Computed values

Crystal & Symmetry & System & Method & Result & experiment \\
\hline
ScNb3C4 (scandium niobium carbide) & P4/mmm & - & r2SCAN+rVV10 & current spin polarization P (majority minus minority) 0.0 %; vF (rms) 6.58 10⁵ m/s; ħω_p (minimum over directions) 3.84 eV; ρλ product 13.2 10⁻¹⁶ Ω m²; minimum ρλ over the transport axes 10.9 10⁻¹⁶ Ω m²; worst-axis ρλ product 22.3 10⁻¹⁶ Ω m² & - \\
Cs2InIO6 & R-3m & - & r2SCAN+rVV10 & magnetic moment 0.00 Bohr magnetons per atom & - \\
perovskite KMgF3 & - & - & r2SCAN+U, at the ground state's structure & estimated energy gap from the Eu²⁺ 5d level to the bottom of the conduction band 0.61 eV & - \\
NaAuF4 (sodium gold fluoride) & P4/mcc & element: Au & r2SCAN, harmonic & r2SCAN frequency of the lowest optical mode at Γ (negative values denote imaginary frequencies) 32 cm^-1; highest q = 0 phonon frequency from the analytic part of the r2SCAN dynamical matrix 599 cm^-1; lowest r2SCAN phonon frequency at zone-boundary points q = G/2 (negative if imaginary) -20 cm^-1; largest-magnitude imaginary frequency in the r2SCAN phonon spectrum (shown as negative, 0 if none) -20 cm^-1; ω_max (r2SCAN) 653 cm^-1 & - \\
Ac4Bi3Po & Pm-3m & - & PBEsol & ωln 8.7 meV; λ × mean-squared phonon energy 19 meV² & - \\
MnFe2O2F4 & Pnnm & - & r2SCAN+U & largest altermagnetic splitting between spin-up and spin-down bands 0.02 eV; average altermagnetic (AM) splitting of opposite-spin bands 0.001 eV; E(lowest non-altermagnetic order) − E(lowest altermagnetic order) 15.0 meV per magnetic atom & - \\
Cu2Ga2Te3S & C2 & - & r2SCAN+rVV10 & D_calc 5.76 g cm⁻³; decomposition energy (negative if stable) 29 meV per atom; energy of cohesion 3.50 eV per atom & - \\
ordered HgTe0.75Se0.25 & P-43m & - & r2SCAN+rVV10 & magnetic moment 0.00 Bohr magnetons per atom & - \\
demicheleite-(Cl) (BiSCl) & Pnma & temperature: 300, bands: hse06, carriers: electrons, doping: 19 & perturbation theory (r2SCAN) & ion-clamped dielectric constant passed to AMSET 6.6 & - \\
L10 PdNi & P4/mmm & (110) surface, 11.3 Å film & MEAM (force field) & surface formation energy 1.72 J m⁻² & - \\
NaCl-type SnSe & - & - & HSEsol & V/N 26.2 Å³/atom & volume = 27.27 Å³/atom (diffraction) \\
Co3Ni4Ge4 (cobalt nickel germanide) & P3m1 & - & PBEsol & calculated electronic band gap 0.00 eV & - \\
RbBeAs (rubidium beryllium arsenide) & P6_3/mmc & - & r2SCAN+rVV10 & magnetic moment 0.00 Bohr magnetons per atom & - \\
LiBGeO4 & I-4 & - & PET-OMat-S (machine-learned potential) & directionally averaged lattice thermal conductivity κL at 300 K 17.31 W/(m K); in-plane (⊥ c) lattice thermal conductivity at 300 K 17.03 W/(m K); lattice thermal conductivity κL along c at 300 K 17.86 W/(m K); lattice thermal conductivity (κxx + κyy + κzz)/3 at 300 K with one isotope per element 17.99 W/(m K) & - \\
Nb2BSb & P63/mmc & - & r2SCAN & D_calc 8.01 g cm⁻³; decomposition energy (negative if stable) 76 meV per atom; energy of cohesion 5.93 eV per atom; N(EF) 0.32 per eV per atom & - \\
Cd2SnSe4 & I-4 & - & HSE06 & calculated Eg^dir 1.71 eV; D_calc 5.33 g cm⁻³ & - \\
TlSmSe2 (thallium samarium selenide) & R-3m & - & r2SCAN & optical dielectric constant calculated with r2SCAN 7.47 & - \\
UWO6 & R-3 & - & HSE06+D3 & ΔEf -2.50 eV per atom & - \\
CsBr2F & P4/mmm & - & r2SCAN+rVV10 & calculated Kane energy at the minimum direct band gap 0.02 eV & - \\
cubic NiO & - & - & constrained RPA (on PBEsol's bands without spin) & constrained-RPA on-site interaction U for the frontier d manifold 6.0 eV; Hund's exchange JH of the frontier d bands from constrained RPA 0.63 eV; U/W (cRPA, frontier d bands) 1.43; energy cost of moving an electron between two ions divided by the hopping broadening of its orbitals 2.54 & - \\
La3Br2 & P-3m1 & - & r2SCAN+rVV10 & D_calc 5.46 g cm⁻³; decomposition energy (negative if stable) 157 meV per atom; energy of cohesion 4.26 eV per atom; N(EF) 0.42 per eV per atom & - \\
CrB-type SrGe & - & - & PBE & D_calc 4.54 g cm⁻³; decomposition energy (negative if stable) -44 meV per atom; energy of cohesion 3.30 eV per atom; N(EF) 0.34 per eV per atom & - \\
intermetallic YbGa & Pm-3m & - & PBE & ΔEf -0.52 eV per atom & - \\
CuBC4N4 & P-43m & - & DD-r2SCANH with spin-orbit coupling & DD-r2SCANH minimum direct gap minus fundamental gap 0.14 eV & - \\